Simulation summary

1. Al2Ga2InP5 (I-4m2, #119), lattice parameters set to InGa2Al2As5 values: HSE12s theoretical E_gap 1.9 eV
2. Mg5InGa2 (Imm2): r²SCAN occupation n_5s per In atom 1.5, centroid of the occupied In 5s PDOS (EF = 0) -5.70 eV, occupation n_5p per In atom 3.2, centroid of the occupied In 5p PDOS (EF = 0) -2.89 eV, occupation n_4s per Ga atom 1.5, centroid of the occupied Ga 4s PDOS (EF = 0) -5.91 eV
3. B1 dysprosium arsenide: HSE06 undoped electrical conductivity over relaxation time at 300 K 78 ×10¹⁸ per Ω m s, undoped electrical conductivity over relaxation time at 600 K 80 ×10¹⁸ per Ω m s, undoped electrical conductivity over relaxation time at 900 K 82 ×10¹⁸ per Ω m s
4. Gd2Co7-type Ni7Y2: r²SCAN (remark: the magnetic order is undecided) magnetization M 0.2 μ_B/atom [experiment: net moment = 0.0622 μB/atom]
5. AlGaPd2Sr (P4/nmm, #129): r²SCAN interband imaginary permittivity ε″ at 0.5 eV 125, interband imaginary permittivity ε″ at 0.75 eV 55, interband imaginary permittivity ε″ at 1 eV 32, interband imaginary permittivity ε″ at 1.25 eV 22, interband imaginary permittivity ε″ at 1.5 eV 17, interband imaginary permittivity ε″ at 2 eV 8.9
6. beta-InSe (P63/mmc): r2SCAN+rVV10 bulk-to-shear modulus ratio 1.85, longitudinal speed of sound 2.97 km s⁻¹, transverse sound velocity 1.66 km s⁻¹, average speed of sound 1.85 km s⁻¹, Debye temperature (ΘD) 178 K, glass limit of κ_lat 0.37 W/(m·K) [experiment: InSe (hexagonal): Debye temperature = 190 K]
7. ZnSbO2Cl (P21/m, #11): r2SCAN+rVV10 electric field gradient Vzz at Zn 4.19 ×10²¹ V/m², EFG asymmetry parameter η at the Zn site 0.68, unsigned quadrupole coupling constant (QCC) of Zn 12.4 MHz, highest Zn NQR frequency 3.45 MHz, electric field gradient Vzz at Sb -31.2 ×10²¹ V/m², EFG asymmetry parameter η at the Sb site 0.19
8. Al9Mg4CuSi9O36 (P2, #3): r²SCAN average QTAIM charge of Cu 0.74 e, average QTAIM charge of Mg 1.78 e, average QTAIM charge of Al 2.58 e, average QTAIM charge of Si 3.35 e, average QTAIM charge of O -1.70 e
9. melt-quenched amorphous Si0.68La0.21Al0.11O1.06N0.52: r²SCAN (remark: a learned potential made the glass) theoretical electronic band gap taking tail states into account 3.283 eV
10. Pd4P (I41/a, #88): r²SCAN (remark: metallic, and in good metals electrons carry most of the heat) bulk-to-shear modulus ratio 4.38, longitudinal speed of sound 4.59 km s⁻¹, transverse sound velocity 1.92 km s⁻¹, average speed of sound 2.17 km s⁻¹, Debye temperature (ΘD) 263 K, glass limit of κ_lat 0.78 W/(m·K) [experiment: Pd4P (amorphous): longitudinal speed of sound = 4.3 km/s (ultrasonic), transverse speed of sound = 1.63 km/s (ultrasonic)]
11. TaBe2 (Fd-3m): r²SCAN electric field gradient Vzz at Ta 0.00 ×10²¹ V/m², electric field gradient Vzz at Be 0.39 ×10²¹ V/m², EFG asymmetry parameter η at the Be site 0.00, unsigned quadrupole coupling constant (QCC) of Be 0.503 MHz, highest Be NQR frequency 0.251 MHz
12. CuMn4Zr5 (P4/mmm, #123): r²SCAN bulk resistivity times mean free path along the axis where the product is largest 205 ×10⁻¹⁶ Ω m²
13. Al4AgPd3Y2 (P-4m2, #115): r²SCAN shear modulus μ 16.1 GPa, Young's modulus 46.1 GPa, negative ratio of transverse to axial strain 0.43, density 6.32 g/cm^3, bulk modulus (K) 109 GPa, universal anisotropy index A^U 12
14. Pd6NiCoSi4 (P-62m, #189): r²SCAN theoretical E_gap 0.0 eV
15. CrMnBa2O6 (C2/m, #12): r2SCAN+U single-crystal elastic constant C46 0.3 GPa
16. MgSiN2(100) [Pna21]/CaS(100) [Fm-3m] interface: r2SCAN+rVV10 work of separation (WoS) 0.829 J/m², shortest interatomic distance across the interface 2.42 Å, interface dipole Δ 0.0409 eV
17. CuScOSe (P4/nmm), holes: r2SCAN with spin–orbit coupling Seebeck coefficient (1e+18 cm⁻³ doping, 300 K) 603 uV/K, Seebeck coefficient (1e+19 cm⁻³ doping, 300 K) 408 uV/K, Seebeck coefficient (1e+20 cm⁻³ doping, 300 K) 231 uV/K, Seebeck coefficient (1e+21 cm⁻³ doping, 300 K) 84 uV/K
18. CrAlGa2S6 (C2/c, #15): HSE06 theoretical min. direct gap 2.36 eV
19. MoW3Te6Se2 (P-6m2, #187), temperature: 300 K: r2SCAN+rVV10 κL along a in a single 100 nm grain 14 W/(m·K), lattice thermal conductivity along the b axis within a single 100 nm grain 14 W/(m·K), c-axis κph within one 100 nm crystallite 0.29 W/(m·K)
20. YLiCs2I6 (Fm-3m, #225), -1% strain applied along the [110] axis: WC theoretical direct gap Eg,dir 2.911 eV
21. ZrTiIr4Cu2 (P4/mmm), +2% biaxial strain in the (100) plane: r²SCAN c-axis lattice parameter 14.94 Å, density 14.63 g/cm^3, average nearest-neighbor distance 2.676 Å, shortest Zr–neighbor distance in the first coordination shell 2.739 Å, maximum first-shell bond length around zirconium 2.815 Å, strain component in the direction normal to (100) -2.141 %
22. HfZnN2 (I41/amd, #141), (101) surface plane, outermost layer ZnN, subsurface HfN, from the bulk band edges: HSE06 E_vac − E_CBM 3.0 eV
23. AgCuIn2S4 (I-42m), In on Cu's site, in the growth that favours it most: r2SCAN with HSE06 band edges (remark: further charges may be stable) formation energy (EF = Eg/2) 0.46 eV
24. barium aluminum niobate (Ba2AlNbO6) (Fm-3m, #225), at 3 GPa: LDA mean high-frequency relative permittivity 4.987, static refractive index n(0) averaged over directions 2.233, birefringence (ne − no) 0.000